First-principles data

compound; symmetry; case; method; remark; result; measured
interface of Zn₀.₂₅Mg₀.₇₅S₀.₅₆₂₅Se₀.₄₃₇₅ with ZnSe on a (001) ZnSe substrate; -; -; HSE06 + spin-orbit coupling; -; "conduction band step from Zn₀.₂₅Mg₀.₇₅S₀.₅₆₂₅Se₀.₄₃₇₅ to ZnSe -0.312 eV; valence band step from ZnSe to Zn₀.₂₅Mg₀.₇₅S₀.₅₆₂₅Se₀.₄₃₇₅ -0.907 eV; calculated band gap of Zn₀.₂₅Mg₀.₇₅S₀.₅₆₂₅Se₀.₄₃₇₅ 3.542 eV; calculated band gap of ZnSe 2.323 eV"; -
TiNi2P2; P-3m1; -; DFT-r2SCAN; -; "imaginary dielectric function ε2 (interband only) at 0.5 eV 50; imaginary dielectric function ε2 (interband only) at 0.75 eV 18; imaginary dielectric function ε2 (interband only) at 1 eV 16; imaginary dielectric function ε2 (interband only) at 1.25 eV 18; imaginary dielectric function ε2 (interband only) at 1.5 eV 19; imaginary dielectric function ε2 (interband only) at 2 eV 20"; -
In₃Co₂; P3̄m1; -; DFT-PBEsol; -; "elastic modulus C13 65.91 GPa; elastic modulus C33 232.7 GPa; elastic modulus C44 56.19 GPa; largest atomic spin magnetic moment 0.363 Bohr magnetons; Poisson's ratio from the Hill-averaged bulk and shear moduli 0.295; polycrystalline longitudinal sound velocity 4.595 km/s"; -
Ba2SrWO6; C2/m; La on Ba's site; r²SCAN with HSE06 band edges; further charges may be stable; "(0/+1) donor level above the valence band 3.68 eV; (0/+1) donor level below the conduction band 0.62 eV"; -
Y3Mg3IrPdCu; P-6; -; DFT-r2SCAN; -; ΔEf -0.55 eV/atom; -
WCrZn₂O₆; P2₁/c; -; r²SCAN+U; -; "rigidity modulus 98.3 GPa; Young's modulus E 256 GPa; Poisson's coefficient ν 0.30; crystallographic density Dx 7.57 g/cm^3; bulk modulus −V(∂P/∂V) 217 GPa; universal anisotropy index A^U 0.18"; -
Cs2CuCl3; C2/c; -; r²SCAN+rVV10; -; "electron effective mass mn* (density of states) 0.42 m_e; conduction band effective density of states Nc at room temperature 6.9e+18 cm^-3; splitting between the lowest and second-lowest conduction bands 0.92 eV; hole effective mass 16 m_e; hole density-of-states effective mass 18 m_e; effective valence band density of states (300 K) 1.8e+21 cm^-3"; -
PdRh₂Mg₈; C2/m; -; DFT-r2SCAN; -; "abs. cross section per particle volume (small sphere in water, 400–700 nm) 20 μm²/μm³; abs. cross section per particle volume (small sphere in water, 700–1350 nm) 5.4 μm²/μm³"; -
ZnTe(100)/SrTiO₃(100); -; -; r²SCAN+rVV10 with HSE06 band edges; -; "valence band step from SrTiO₃ to ZnTe 2.06 eV; conduction band step from SrTiO₃ to ZnTe 0.76 eV"; -
Fe₂Mn₃Li₅O₁₀; P1̄; -; r²SCAN+U; -; "E above hull 38 meV per atom; crystallographic density Dx 4.29 g/cm^3"; -
InTi5Te8; C2/m; -; r²SCAN+rVV10; -; spin contribution to the total magnetic moment with SOC 4.24 μB per formula unit; -
SnPb; R3̄m; -; DFT-PBEsol; -; lowest ω_opt(Γ) (< 0 if imaginary) 18.86 cm-1; -
Ga₄Sc₃La₂; P2₁/c; -; DFT-r2SCAN; -; "mean Bader atomic volume of lanthanum 24.6 Å^3; mean Bader atomic volume of scandium 13.6 Å^3; mean Bader atomic volume of gallium 30.9 Å^3"; -
crystalline TiVN₂ on top of ZrO₂, with 2 O/nm² at the interface; -; -; DFT-r2SCAN; "a learned potential made the glass; this method failed its lab check"; gate electrode EWF 4.362 eV; -
AgBS2; C2/c; -; r²SCAN+rVV10 and r²SCAN; -; "strongest infrared line wavenumber 634 cm-1; IR intensity of the most intense mode 834 km/mol; total integrated IR intensity 1246 km/mol; frequency of the highest polar LO mode 723 cm-1"; -
KLiWO₄ (lithium potassium tungstate); Cc; -; DFT-HSE06; -; calculated band gap 6.66 eV; -
Pd₃Fe; R3̄m; -; optB88-vdW; -; magnetic moment per atom 1.04 μB/atom; Pd3Fe (Pm-3m): saturation moment per atom 1.09 μB (experimental moment per formula unit)
HgCa₂F₆; Immm; -; DFT-r2SCAN; -; "E above hull 1 meV per atom; atomization energy per atom 4.47 eV/atom; crystallographic density Dx 5.31 g/cm^3; energy of formation including the spin-orbit interaction -3.359 eV/atom"; -
Pt₂VZrSe₈; P2/m; -; DFT-HSE06; doubtful: it includes the strain energy of another functional's geometry; ΔEf -0.77 eV/atom; -
Ni₇La₁₂; Im3̄; double counting: fixed, bands: pbesol, kelvin: 600; PBEsol+DMFT at 600 K with a fixed double counting, paramagnetic; -; "band gap of the paramagnetic state from DMFT 0.0 eV; DMFT mass enhancement 1/Z 1.07; DMFT Sommerfeld coefficient per mole of formula units 53.1 mJ/(mol K²); largest screened local moment along one axis from paramagnetic DMFT 0.10 Bohr magnetons; largest DMFT instantaneous on-site magnetic moment (z component) 1.02 Bohr magnetons"; -
C16H15Cl2NO2S; P-1; -; r²SCAN+rVV10; -; "S quadrupolar coupling constant CQ (absolute value) 8.60 MHz; max. NQR freq. (S) 4.32 MHz"; -
Cu₄CaS₃; Cmcm; -; DFT-r2SCAN; -; "E above hull 82 meV per atom; atomization energy per atom 4.02 eV/atom; crystallographic density Dx 4.96 g/cm^3"; -
Sb₂AsS₂; C2/m; -; HSE06 + spin-orbit coupling; -; "thermopower S (undoped, T = 300 K) -180 μV/K; thermopower S (undoped, T = 600 K) -115 μV/K; thermopower S (undoped, T = 900 K) -105 μV/K"; -
VSrLiF₆; P312; -; r²SCAN+U; -; magnetic moment per atom 0.22 μB/atom; -
Mn₂BaF₆; P3̄1m; -; DSH; -; calculated band gap 8.64 eV; -
PuB₆ (plutonium hexaboride); Pm3̄m; -; DFT-r2SCAN; -; average volume per atom 9.9 Å³/atom; volume 10.14 Å³/atom (diffraction)
TiBiSbO₆; P3̄1c; -; DFT-r2SCAN; -; "electron effective mass mn* (density of states) 0.75 m_e; conduction band effective density of states Nc at room temperature 1.6e+19 cm^-3; splitting between the lowest and second-lowest conduction bands 0.20 eV; hole effective mass 0.63 m_e; hole density-of-states effective mass 0.62 m_e; effective valence band density of states (300 K) 1.2e+19 cm^-3"; -
Mg₃SiO; P4/mbm; -; r²SCAN+rVV10; -; "crystallographic density Dx 2.66 g/cm^3; formation energy with respect to competing phases 196 meV per atom; atomization energy per atom 3.76 eV/atom; total density of states (TDOS) at EF 0.03 per eV per atom"; -
Eu₄AmO₁₀B₃; Cm; neutral vacancy on the Am sublattice, Am-rich regime; DFT-r2SCAN; -; defect formation energy 2.79 eV; -
CoRb₂F₆; Fm3̄m; -; r²SCAN+U; -; bulk modulus B 22 GPa; -
CrAuS₂; R3̄m; calculated at 600 K; DFT-r2SCAN; -; "size of cubic forces relative to harmonic forces in per cent for classical thermal motion 24; percentage share of four-phonon interactions in the scattering of heat-conducting phonons 28; coherence contribution to lattice thermal conductivity in percent 1"; -
SnPbTe₂; P4/mmm; electrons in the conduction band; HSE06 + spin-orbit coupling; -; "absolute Seebeck coefficient S(T = 300 K) at doping level N = 1e+18 cm⁻³ -49 μV/K; absolute Seebeck coefficient S(T = 300 K) at doping level N = 1e+19 cm⁻³ -127 μV/K; absolute Seebeck coefficient S(T = 300 K) at doping level N = 1e+20 cm⁻³ -32 μV/K"; -